crystal; space group; case; functional; remark; result; experiment
CaPtBr₅; C2/c, monoclinic; -; r2SCAN+rVV10; -; enthalpy of formation -1.12 eV atom⁻¹; -
Mn2GaGe; P4/mmm; -; r²SCAN; -; magnetic moment per atom 0.00 Bohr magnetons per atom; -
LaV4Fe8; I4/mmm; -; r²SCAN; -; "avg. Bader charge (La) 1.32 e; avg. Bader charge (V) 0.66 e; avg. Bader charge (Fe) -0.49 e"; -
CaHf₃TiSe₈; R-3m, rhombohedral; -; r2SCAN+rVV10; -; total m_s (with SOC) 0.22 μB per formula unit; -
brannerite-type MgV₂O₆; C2/m, monoclinic; self-trapped hole polaron; r²SCAN; -; "self-trapping energy E_ST 0.46 eV; E_t − E_v 1.82 eV; lattice distortion energy 1.36 eV; hopping activation energy E_a 0.22 eV"; -
cotunnite-type PbBr2; Pnma; holes; r2SCAN + spin-orbit coupling; -; "maximum power factor divided by relaxation time at 300 K 22 ×10¹⁰ W/(m K² s); maximum power factor divided by relaxation time at 600 K 32 ×10¹⁰ W/(m K² s); maximum power factor divided by relaxation time at 900 K 36 ×10¹⁰ W/(m K² s)"; -
Sc₂Te₃; P-31c, trigonal; -; HSE06 + spin-orbit coupling; -; "number density of carriers of each sign without doping at 300 K 5.7e+14 cm⁻³; number density of carriers of each sign without doping at 600 K 3.7e+17 cm⁻³; number density of carriers of each sign without doping at 900 K 4.1e+18 cm⁻³"; -
C₁₄H₁₀IN; Cc, monoclinic; -; r2SCAN+rVV10; -; splitting of the top two valence bands 0.00 eV; -
francisite (BiCu₃O₂(SeO₃)₂Cl); -; -; r2SCAN+U+rVV10; -; "n(Bi 6s) per atom summed over filled states 1.8; VBM-referenced center of mass of the occupied Bi 6s partial DOS -8.19 eV; n(Bi 6p) per atom summed over filled states 1.2; VBM-referenced center of mass of the occupied Bi 6p partial DOS -4.47 eV; n(Cu 3d) per atom summed over filled states 9.2; VBM-referenced center of mass of the occupied Cu 3d partial DOS -3.45 eV"; -
Na3BiMg2O6; C2/m; -; r²SCAN; -; c_v at 298 K 0.570 kJ/(kg K); -
BaSr₄Au₂O₈; I4/mmm, tetragonal; Li-on-Sr substitution; r2SCAN with HSE06 band edges; further charges may be stable; "ZPL (e⁻ capture at q = 0) 2.38 eV; E_rel (e⁻ capture at q = 0) 0.70 eV; ⟨ħω⟩ (e⁻ capture, initial q = 0) 57 meV; lower bound on the Huang–Rhys factor S for electron capture in charge state 0 12.3; classical nonradiative multiphonon (NMP) barrier for electron capture in charge state 0 1.02 eV; E_em (radiative e⁻ capture, initial charge 0) 1.69 eV"; -
perovskite NaZnF₃; -; -; r²SCAN; -; "ω_max 509 cm-1; phonon band centre 237 cm-1; T_D derived from the average phonon frequency 454 K; max. phononic bandgap width 25 cm-1; zero-point energy correction 44.0 meV/atom; c_v at 298 K 0.758 kJ/(kg K)"; -
PrYbSe₃; Cmcm, orthorhombic; evaluated at temperature T = 300 K; r2SCAN+rVV10; -; "median group speed of heat-carrying modes in the direction of best heat conduction 1.4 km/s; median heat-carrier lifetime in the most thermally conductive direction 8.4 ps"; -
RbK3Mg2Ge2; Pm; -; HSE; -; "calculated direct gap E_g^dir 0.53 eV; calculated energy gap including spin-orbit interaction 0.20 eV"; -
Ga₂GeSb; I-42d, tetragonal; -; HSE; -; calculated energy gap including spin-orbit interaction 0.00 eV; -
TiNbSbO₆; P-1, triclinic; valence-band holes; r2SCAN + spin-orbit coupling; -; "maximum power factor divided by relaxation time at 300 K 9.2 ×10¹⁰ W/(m K² s); maximum power factor divided by relaxation time at 600 K 17 ×10¹⁰ W/(m K² s); maximum power factor divided by relaxation time at 900 K 21 ×10¹⁰ W/(m K² s)"; -
La₂MgMnO₆ (11-23); R-3, rhombohedral; -; r2SCAN+U; -; specific surface energy 1.58 J m-2; -
CdZn₃Hg₂S₅Se; Cm, monoclinic; same cell size and shape as MgZn₃Hg₂S₅Se; HSE; -; calculated band gap 1.45 eV; -
Ba₄Fe₅Ga₃O₁₆; P1, triclinic; -; HSE; -; "calculated direct gap E_g^dir 4.68 eV; mass density 4.93 g/cm^3; energy relative to competing phases 6 meV/atom"; -
Y₂O₂(O₂); P2₁/c, monoclinic; -; r²SCAN; -; bulk modulus B 156 GPa; -
Ni4B3; Pnma; -; r²SCAN; -; volume 8.2 Å^3/atom; volume = 8.36 Å³/atom (diffraction)
Ba₃Lu₄O₉; R3, rhombohedral; -; HSE; -; "lattice constant a 6.014 Å; c-axis lattice parameter 24.99 Å; mass density 7.993 g/cm^3; mean distance to the closest neighbouring atom 2.277 Å; average distance from Ba to its 3 nearest neighbors 2.687 Å"; a = 6.03, c = 24.753 Å
ScPtGa₄; Cmcm, orthorhombic; -; r²SCAN; -; "avg. Bader charge (Sc) 1.56 e; avg. Bader charge (Pt) -1.64 e; avg. Bader charge (Ga) 0.02 e"; -
Zr₃TiO₈; Ia-3, cubic; -; r²SCAN; -; "mass density 5.68 g/cm^3; E_coh 7.25 eV atom⁻¹"; -